crystal & symmetry & system & experiment & theory & remark & result \\
\hline
VW$_{5}$Mo$_{6}$ & Immm & rhenium on the molybdenum site (Re$_{Mo}$) (next to 2 V and 6 W), substitution level 1/12 & - & r2SCAN & - & lattice constant a 4.446 Å; lattice constant b 6.287 Å; lattice constant c 13.32 Å; mean distance from the doped site to its 8 nearest neighbours 2.715 Å; change in volume per atom -0.247 % \\
ordered Ta$_{0.5}$Nb$_{0.5}$C & Pmmn & - & - & r2SCAN & - & lattice constant a 3.170 Å; lattice constant b 4.460 Å; lattice constant c 6.339 Å; density 11.04 g/cm³; mean distance to the nearest neighbour 2.223 Å \\
SbGaS$_{2}$Te & Cc & - & - & PBEsol & - & lattice constant a 10.03 Å; lattice constant b 9.278 Å; lattice constant c 7.192 Å; density 4.642 g/cm³; mean distance to the nearest neighbour 2.371 Å; β of the conventional cell 125.0 ° \\
monoclinic nickel diphosphide & - & - & a = 6.374, b = 5.616, c = 5.629 Å (single crystal, 100 K, single-crystal X-ray diffraction, on the paper's own axes) & r2SCAN & - & lattice constant a 6.480 Å; lattice constant b 5.579 Å; lattice constant c 5.599 Å; cell angle β 119.12 degrees \\
dichromium nitride (Cr$_{2}$N) & P-31m & - & a = 4.8, c = 4.47 Å (ε, hexagonal) & AM05 & - & lattice constant a 4.716 Å; lattice constant c 4.347 Å \\
AlB2-type yttrium diboride & - & - & a = 3.3 Å (AlB2 type) & r2SCAN+D3 & - & lattice constant a 3.286 Å; lattice constant c 3.851 Å \\
ScInAlN3 & P3m1 & at 8 GPa & - & r2SCAN & - & lattice constant a 3.094 Å; lattice constant c 7.560 Å; density 6.063 g/cm³; mean distance to the nearest neighbour 2.153 Å; shortest distance from In to its first shell of neighbours 2.253 Å; longest distance from In to its first shell of neighbours 2.285 Å \\
ZnSnO$_{2}$ & I4mm & - & - & r2SCAN & - & lattice constant a 3.783 Å; lattice constant c 8.889 Å; density 5.642 g/cm³; mean distance to the nearest neighbour 2.089 Å; mean distance from Zn to its 4 nearest neighbours 2.077 Å \\
ZnAl$_{2}$SeTe$_{3}$ & P1 & -0.75% uniaxial deformation along [001] & - & r2SCAN & - & lattice constant a 5.949 Å; lattice constant b 5.950 Å; lattice constant c 7.089 Å; density 4.715 g/cm³; mean distance to the nearest neighbour 2.520 Å; shortest distance from Te to its first shell of neighbours 2.619 Å \\
YCo$_{2}$AlC & Cmcm & hafnium on the yttrium site (Hf$_{Y}$), substitution level 1/6 & - & r2SCAN & - & lattice constant a 3.755 Å; lattice constant b 10.52 Å; lattice constant c 6.765 Å; mean distance from the doped site to its 4 nearest neighbours 2.491 Å; change in volume per atom -1.722 % \\
cotunnite hafnium oxide & - & titanium on the hafnium site (Ti$_{Hf}$), substitution level 1/16 & - & r2SCAN & - & lattice constant a 5.528 Å; lattice constant b 3.313 Å; lattice constant c 6.448 Å; mean distance from the doped site to its 9 nearest neighbours 2.250 Å; change in volume per atom -0.650 % \\
PuPd & Pnma & - & a = 7.028, b = 4.751, c = 5.658 Å (diffraction, on the paper's own axes) & PBEsol & doubtful & lattice constant a 7.119 Å \\
Rh2O3(II)-type indium oxide & - & (001) plane strained biaxially by +4.5% & In2O3 (Pbcn): a = 7.929, b = 5.482, c = 5.59 Å (powder, on the paper's own axes); unstrained In2O3 (bcc, Ia-3): density = 7.18 g/cm³ & r2SCAN & - & lattice constant a 8.333 Å; lattice constant b 5.764 Å; lattice constant c 5.399 Å; density 7.111 g/cm³; mean distance to the nearest neighbour 2.161 Å; shortest distance from O to its first shell of neighbours 2.132 Å \\
Sc$_{2}$PBi & P6$_{3}$/mmc & at a pressure of 2 GPa & - & r2SCAN & - & lattice constant a 3.884 Å; lattice constant c 13.53 Å; density 6.200 g/cm³; mean distance to the nearest neighbour 2.735 Å; shortest distance from Bi to its first shell of neighbours 2.980 Å; longest distance from Bi to its first shell of neighbours 2.980 Å \\
Cs$_{2}$AuSb & Cmcm & - & - & r2SCAN & - & lattice constant a 11.72 Å; lattice constant b 7.986 Å; lattice constant c 7.284 Å; density 5.695 g/cm³; mean distance to the nearest neighbour 3.175 Å; mean distance from Sb to its 2 nearest neighbours 2.661 Å \\
NaSmP$_{2}$S$_{6}$ & P2$_{1}$/c & - & - & revTPSS & - & lattice constant a 11.797 Å; lattice constant b 7.382 Å; lattice constant c 11.081 Å; cell angle β 112.60 degrees \\
lapieite (CuNiSbS$_{3}$) & - & - & a = 4.9, b = 7.422, c = 12.508 Å (X-ray diffraction, on the paper's own axes), density = 4.97 g/cm³ (lapieite) & r2SCAN & - & lattice constant a 4.907 Å; lattice constant b 7.441 Å; lattice constant c 12.32 Å; density 5.022 g/cm³; mean distance to the nearest neighbour 2.276 Å; shortest distance between two atoms 2.212 Å \\
Ga8As7Sb & Pm & Fe substituting for Ga (site 3 of 8), 1 in 16 & - & r2SCAN & - & lattice constant a 9.640 Å; lattice constant b 4.040 Å; lattice constant c 9.638 Å; mean distance from the doped site to its 4 nearest neighbours 2.436 Å; change in volume per atom -0.106 % \\
MnFe$_{7}$ & I4/mmm & - & - & PBEsol & - & lattice constant a 3.941 Å; lattice constant c 11.12 Å; density 8.577 g/cm³; mean distance to the nearest neighbour 2.407 Å; shortest distance from Fe to its first shell of neighbours 2.403 Å; longest distance from Fe to its first shell of neighbours 2.422 Å \\
Ag$_{3}$Pd$_{2}$Sn & C2 & at a pressure of 10 GPa & - & r2SCAN & - & lattice constant a 8.509 Å; lattice constant b 4.978 Å; lattice constant c 5.447 Å; density 11.37 g/cm³; mean distance to the nearest neighbour 2.757 Å; shortest distance from Pd to its first shell of neighbours 2.748 Å \\
Cs4HgP2 & R-3m & - & - & r2SCAN & - & lattice constant a 6.218 Å; lattice constant c 28.39 Å \\
HfTa$_{4}$Nb$_{5}$ & P4/mmm & - & - & r2SCAN & - & lattice constant a 3.322 Å; lattice constant c 16.72 Å; density 12.30 g/cm³; mean distance to the nearest neighbour 2.857 Å; shortest distance between two atoms 2.818 Å \\
PbCdSeTe & R3m & - & - & r2SCAN & - & lattice constant a 4.483 Å; lattice constant c 23.11 Å \\
Ba$_{2}$CuAg$_{3}$O$_{4}$ & C2/m & - & - & r2SCAN & - & lattice constant a 11.91 Å; lattice constant b 5.928 Å; lattice constant c 5.734 Å; density 6.684 g/cm³; mean distance to the nearest neighbour 2.097 Å; β of the conventional cell 117.1 ° \\
InSb$_{2}$Se & P-1 & - & - & PBEsol & - & lattice constant a 4.118 Å; lattice constant b 7.047 Å; lattice constant c 8.814 Å; density 5.910 g/cm³; mean distance to the nearest neighbour 2.754 Å; shortest distance between two atoms 2.678 Å \\
B1 magnesium selenide & - & -3% uniaxial deformation along [111] & unstrained MgSe (rock salt, Fm-3m): density = 4.2 g/cm³; unstrained MgSe (rock-salt, Fm-3m): a = 5.45 Å (298 K) & r2SCAN & - & lattice constant a 5.443 Å; density 4.258 g/cm³; mean distance to the nearest neighbour 2.721 Å; shortest distance from Se to its first shell of neighbours 2.721 Å; longest distance from Se to its first shell of neighbours 2.721 Å; mean transverse strain 0.673 % \\
manganese aluminate spinel & - & - & a = 8.258 Å (galaxite, spinel, 298 K, X-ray diffraction) & revPBE & - & lattice constant a 8.321 Å \\
MnCoNi$_{4}$ & Pmmm & - & - & PBEsol & - & lattice constant a 2.458 Å; lattice constant b 3.466 Å; lattice constant c 7.407 Å; density 9.172 g/cm³; mean distance to the nearest neighbour 2.448 Å \\
In$_{6}$CN$_{2}$ & P-1 & - & - & r2SCAN & - & lattice constant a 3.462 Å; lattice constant b 6.078 Å; lattice constant c 7.815 Å; density 7.776 g/cm³; mean distance to the nearest neighbour 2.353 Å; mean distance from N to its 6 nearest neighbours 2.389 Å \\
CuNbO$_{3}$ & C2/m & (001) plane strained biaxially by +1% & CuNbO3 (C2/m): a = 9.499, b = 8.439, c = 6.768 Å (powder X-ray diffraction, on the paper's own axes) & HSE06 & - & lattice constant a 9.658 Å; lattice constant b 8.634 Å; lattice constant c 6.849 Å; density 4.759 g/cm³; mean distance to the nearest neighbour 1.839 Å; shortest distance from Nb to its first shell of neighbours 1.771 Å \\
MgHg$_{2}$Te$_{3}$ & Cc & - & - & r2SCAN & - & lattice constant a 8.001 Å; lattice constant b 13.85 Å; lattice constant c 8.025 Å; density 6.408 g/cm³; mean distance to the nearest neighbour 2.812 Å; β of the conventional cell 109.6 ° \\
Ba5In4Te4S7 & Imm2 & - & a = 4.376, b = 39.11, c = 7.345 Å (293 K, diffraction, on the paper's own axes) & MS2 & - & lattice constant a 4.392 Å; lattice constant b 39.268 Å; lattice constant c 7.402 Å \\